iron nickel antimonide (Fe$_{2}$Ni$_{9}$Sb) [No. 123]
functional: r2SCAN
volume: 11.5 Å³/atom

Sc(ClO$_{4}$)$_{2}$(OH)·H$_{2}$O [No. 14]
functional: r2SCAN+rVV10
volume: 11.5 Å³/atom

C8H4N8 [P21]
functional: r2SCAN+rVV10
volume: 10.7 Å³/atom
measured: volume 11.17 Å³/atom (100 K, diffraction)

ZnPdF6 [R-3]
functional: r2SCAN
volume: 12.1 Å³/atom
measured: volume 12.10 Å³/atom (diffraction)

VWZn [P3m1], +1% biaxial strain in the (11-20) plane
functional: SevenNet-0 (machine-learned potential)
volume: 14.8 Å³/atom

magnesium mercury oxide (Mg$_{5}$HgO$_{6}$) [No. 187]
functional: LDA
volume: 12.1 Å³/atom

Eu$_{2}$HFCl$_{2}$ [No. 11], 2/2 superlattice
functional: r2SCAN
volume: 18.9 Å³/atom

CdZn$_{3}$Se$_{3}$Te [No. 156]
functional: r2SCAN
volume: 25.6 Å³/atom

V-Ag compound V$_{3}$Ag [No. 221]
functional: PBEsol
volume: 13.9 Å³/atom

Ba5Mn3O12Cl [P63/m]
functional: r2SCAN+U
volume: 17.6 Å³/atom

cesium lanthanum oxide (CsLaO$_{2}$) [No. 166]
functional: r2SCAN
volume: 21.2 Å³/atom

Ga$_{2}$GeSe [No. 122]
functional: r2SCAN
volume: 23.8 Å³/atom

SnH$_{3}$F$_{9}$ [No. 9]
functional: r2SCAN+rVV10
volume: 11.3 Å³/atom

potassium uranium selenide (KU$_{2}$Se$_{6}$) [No. 12]
functional: r2SCAN+rVV10
volume: 27.2 Å³/atom
measured: KU2Se6 (Immm): volume 27.17 Å³/atom (153 K, diffraction)

C$_{7}$H$_{10}$O$_{5}$ [No. 4]
functional: r2SCAN+rVV10
volume: 8.0 Å³/atom
measured: volume 8.64 Å³/atom (293 K, diffraction)

NaLaIn2Cl6 [R3]
functional: r2SCAN
volume: 31.8 Å³/atom